Simulation summary

r²SCAN + spin-orbit coupling run on 1T-zirconium(IV) telluride, hole transport (remark: The undoped crystal's own electrons and holes change the coefficient by 10 μV/K or more up to 10²⁰ per cm³ at 300 K, up to 10²¹ at 600 K and up to 10²¹ at 900 K, and the second set's often at heavier doping and lower temperature too. Those values, of which some even have their sign reversed, hang on the overlap, and on giving electrons and holes the same relaxation time. r2SCAN can close a real gap. HSE06 gives these bands no gap) finished: max. power factor/τ (T = 300 K) = 0.55 ×10¹⁰ W/(m K² s), max. power factor/τ (T = 600 K) = 1.1 ×10¹⁰ W/(m K² s), max. power factor/τ (T = 900 K) = 1.1 ×10¹⁰ W/(m K² s)
r2SCAN run on Ag5ZnAl6 (C2/m) finished: E_f = 0.0 eV atom⁻¹
r²SCAN+rVV10 run on triclinic C2H9B3Cl2N4 (P-1) finished: C 2p orbital occupancy per atom = 3.2, centroid of the occupied C 2p PDOS (E_VBM = 0) = -5.31 eV, H 1s orbital occupancy per atom = 0.6, centroid of the occupied H 1s PDOS (E_VBM = 0) = -5.86 eV, B 2p orbital occupancy per atom = 1.4, centroid of the occupied B 2p PDOS (E_VBM = 0) = -5.12 eV
r2SCAN run on rock-salt chromium(III) nitride (Fm-3m) finished: K0 = 268 GPa; vs lab value: bulk modulus 257 GPa (powder, 300 K, synchrotron X-ray diffraction in a large-volume press)
PBEsol run on Li3As (P63/mmc) (remark: doubtful) finished: directionally averaged lattice thermal conductivity κL at 300 K = 3.047 W m-1 K-1, lattice thermal conductivity perpendicular to the c axis at 300 K = 3.066 W m-1 K-1, c-axis component of the lattice thermal conductivity tensor at 300 K = 3.011 W m-1 K-1, average κL at 300 K (isotopically pure) = 3.060 W m-1 K-1
r²SCAN+U run on monoclinic La1 Mo1 O4 (C2/c) finished: shear modulus μ = 54.8 GPa, tensile modulus = 144 GPa, Poisson ratio = 0.32, calculated density = 6.01 g/cm^3, bulk modulus of elasticity = 129 GPa, elastic anisotropy (universal index) = 0.25
r2SCAN run on tetragonal Gd1 Li1 S2 (I41/amd) finished: conduction-band effective mass parallel to the ab plane = 0.83 m₀, conduction-band effective mass along c = 0.61 m₀
HSE06 run on orthorhombic N2 Nb1 V1 (Imm2), +2.4% uniaxial strain along [001], other dimensions held finished: computed energy band gap = 0.0 eV